{"compound": "InTi₂Ge", "space_group": "P4/mmm, No. 123", "method": "DFT-r2SCAN", "reflectance at 589 nm [%]": 59.90, "refractive index at 589 nm": 2.802, "extinction coefficient at 589 nm": 3.673, "refractive index at 193 nm": 1.199, "extinction coefficient at 193 nm": 2.800}
{"compound": "Pb2FeTaO6", "space_group": "P4/mmm", "system": "-3.6% biaxial strain in the (110) plane, other dimensions held", "method": "OFR2", "remark": "not the ground state; doubtful", "reflectance at 589 nm [%]": 20.13, "refractive index at 589 nm": 2.610, "extinction coefficient at 589 nm": 0.198, "refractive index at 193 nm": 2.059, "extinction coefficient at 193 nm": 1.900}
{"compound": "InCu₂AgAu₂", "space_group": "P-6m2, No. 187", "method": "DFT-r2SCAN", "remark": "doubtful: two programs disagree under PBEsol", "reflectance at 589 nm [%]": 49.27, "extinction coefficient at 589 nm": 2.428, "refractive index at 193 nm": 1.330}
{"compound": "SnCu₆O₈", "space_group": "Fm-3m, No. 225", "system": "at 1.5 GPa", "method": "DFT-PBEsol", "reflectance at 589 nm [%]": 27.99, "refractive index at 589 nm": 2.715, "extinction coefficient at 589 nm": 1.132, "refractive index at 193 nm": 1.403, "extinction coefficient at 193 nm": 1.040}
{"compound": "α-Ga₂O₃", "method": "HSE06+BSE", "reflectance at 589 nm [%]": 12.53, "refractive index at 589 nm": 2.096, "measured": "Ga2O3 (R-3c): refractive index 2.01 (film, 269 nm, at 633 nm, spectroscopic ellipsometry)"}
{"compound": "NiCuBaF₆", "space_group": "C2, No. 5", "method": "sX-LDA", "reflectance at 589 nm [%]": 2.431, "refractive index at 589 nm": 1.369, "extinction coefficient at 589 nm": 0.000, "refractive index at 193 nm": 1.411, "extinction coefficient at 193 nm": 0.000}
{"compound": "Sr₂Cs₄Cl₄IBr₃", "space_group": "Amm2, No. 38", "method": "DFT-PBEsol", "remark": "doubtful", "reflectance at 589 nm [%]": 8.073, "refractive index at 589 nm": 1.794, "extinction coefficient at 589 nm": 0.000, "extinction coefficient at 193 nm": 0.790}
{"compound": "Pd₅Ni₅Nb₂", "space_group": "Pmmm, No. 47", "method": "DFT-r2SCAN", "reflectance at 589 nm [%]": 62.59, "refractive index at 589 nm": 4.258, "extinction coefficient at 589 nm": 4.229, "refractive index at 193 nm": 1.025, "extinction coefficient at 193 nm": 2.095}
{"compound": "InLaPd2", "space_group": "R-3m", "method": "DFT (LDA)", "reflectance at 589 nm [%]": 44.87, "refractive index at 589 nm": 2.135, "extinction coefficient at 589 nm": 2.380, "refractive index at 193 nm": 1.387, "extinction coefficient at 193 nm": 1.579}
{"compound": "PtPd₂Ti₃Ge₂Si", "space_group": "Amm2, No. 38", "method": "SCAN", "reflectance at 589 nm [%]": 44.29, "refractive index at 589 nm": 3.387, "extinction coefficient at 589 nm": 2.252, "refractive index at 193 nm": 1.675, "extinction coefficient at 193 nm": 2.084}
{"compound": "Al₃NiY₃Ge₂", "space_group": "P-62m, No. 189", "method": "DFT-r2SCAN", "reflectance at 589 nm [%]": 45.88, "refractive index at 589 nm": 3.701, "extinction coefficient at 589 nm": 2.292, "refractive index at 193 nm": 1.207, "extinction coefficient at 193 nm": 2.220}
{"compound": "PbGeAs₂", "space_group": "I-42d, No. 122", "method": "mBEEF", "remark": "doubtful: it relaxed to a cell whose proportions differ from the given one's by over 8%", "reflectance at 589 nm [%]": 50.17, "refractive index at 589 nm": 3.731, "extinction coefficient at 589 nm": 2.750, "refractive index at 193 nm": 0.955, "extinction coefficient at 193 nm": 2.160}